| formula | symmetry | case | theory | remark | result | experiment |
|---|---|---|---|---|---|---|
| Sn₅Nb₆(013) slab | No. 71 | terminated by Nb over Nb₂Sn₆ and, on the other side, terminated by 2 Sn over Nb | DFT (r2SCAN) | - | average surface energy of the two slab faces 1.48 J m-2; tensile surface stress averaged over both faces and all in-plane directions 2.0 N/m | - |
| CrSb2F12 | P-1 | - | r2SCAN+U+rVV10 | - | electron effective mass 0.82 m₀ | - |
| CoThSi₃ | No. 107 | - | DFT (r2SCAN) | - | number of electrons in occupied 3p states per Si atom 2.6; mean energy of the filled silicon 3p states measured from the Fermi level -4.08 eV | - |
| Ca2PbCl6 | P-31m | P-31m order with 67% unlike pairs | HSE06+D3 | - | computed energy gap 5.1 eV | - |
| RbCs₃SiTe₄ | No. 218 | NSP calculation | r2SCAN+rVV10 | - | shear modulus of elasticity 4.8 GPa; E 13 GPa | - |
| wurtzite BP | P63mc | - | GFN1-xTB (tight binding) | - | computed energy gap 2.6 eV | BP (F-43m): band gap 2.0 eV (300 K) |
| Ba3La2Sb4 | P63/mcm | - | DFT (r2SCAN) | - | D_calc 5.85 g/cm³; formation energy with respect to competing phases 326 meV atom⁻¹; cohesive energy of the solid 3.78 eV per atom; electronic density of states at the Fermi level N(E_F) 0.11 per eV per atom | - |
| CdGe₂O₅ | No. 2 | Au-on-Cd substitution (Au_Cd), 1 in every 4 substituted | DFT (PBEsol) | - | substitution energy 3.8 eV | - |
| Pd₈SeS | No. 81 | -1.6% uniaxial strain parallel to [100] | DFT (r2SCAN) | - | lattice parameter c 5.713 Å; D_calc 10.42 g/cm³; mean nearest-neighbour distance 2.400 Å; shortest Se–neighbor distance in the first coordination shell 2.438 Å; maximum distance from Se to its first-shell neighbors 2.558 Å; average transverse strain 0.626 % | - |
| Ni₂KRb₂F₇ | No. 139 | absolute temperature 300 K | r2SCAN+U | - | median velocity of phonons carrying heat along the best-conducting direction 1.9 km s⁻¹; median relaxation time τ of the heat carriers in the direction of maximum thermal conductivity 4.6 ps | - |
| Sr₂TeSe₂ | No. 139 | under an applied pressure of 4 GPa | LAK | - | directionally averaged hole effective mass (harmonic mean) 0.540 m₀ | - |
| Al₂InAu₇ | No. 139 | - | DFT (r2SCAN) | - | number of electrons in occupied 5d states per Au atom 9.7; mean energy of the filled gold 5d states measured from the Fermi level -4.95 eV; number of electrons in occupied 5s states per In atom 1.4; mean energy of the filled indium 5s states measured from the Fermi level -5.91 eV; number of electrons in occupied 5p states per In atom 2.3; mean energy of the filled indium 5p states measured from the Fermi level -4.16 eV | - |
| Ce6N5 | C2/m | - | DFT (r2SCAN) | - | nearest-neighbour Ce–N distance 2.44 Å | - |
| amorphous Ge5Se58Te37 | - | - | r2SCAN with HSE06's shift | a learned potential made the glass | refractive index at 1550 nm 3.551 | - |
| Ru₃V₂Ta | No. 123 | - | DFT (r2SCAN) | - | average volume per atom 14 Å³/atom | - |
| layered perovskite MnRb₂F₄ | - | - | HSE06+BSE | not the ground state | binding energy of the lowest zero-momentum exciton 1.760 eV; n_BSE(589 nm) 1.484 | - |
| TiLi₃NaS₄ | No. 215 | - | PET-MAD-S 1.6 (machine-learned potential) | - | lowest optical phonon frequency at Γ (imaginary shown as negative) 114.7 1/cm | - |
| AlMoZr₂ | No. 225 | - | DFT (r2SCAN) | - | net magnetization 0.0 μB per atom | - |
| Ni5Pt2Cu2 | C2/m | - | DFT (r2SCAN) | - | DOS at the Fermi level (SOC included) 0.98 per eV per atom; binding energy per atom relative to free atoms (SOC included) 4.59 eV per atom | - |
| CuAs2O6 | C2/c | - | DFT (r2SCAN) | - | E_f -1.1 eV per atom | - |
| AlB2-type YB2 | P6/mmm | Nb substituting for Y, 1 in 18 | MACE-MPA-0 (machine-learned potential) | - | substitution energy -0.2 eV | - |
| chalcopyrite CuGaTe2 | I-42d | no spin | r2SCAN+rVV10 | - | shear modulus of elasticity 28.3 GPa; E 72.9 GPa | CuGaTe2 (chalcopyrite, I-42d): Young's modulus 60.4 GPa (ultrasound) |
| Y5Ag2Sb2 | Cmce | - | r2SCAN+rVV10 | - | E_f -0.7 eV per atom | - |
| Ga₅CoTm | No. 123 | - | DFT (r2SCAN) | - | DOS at the Fermi level 0.25 per eV per atom | - |